Calculated properties

[r2SCAN] Mo3S3Br (R-3): volume = 19.9 Å³/atom; vs observed: volume = 19.46 Å³/atom (diffraction)
[r2SCAN] Sr2NiHfS5 (Cmc2_1): volume = 22.5 Å³/atom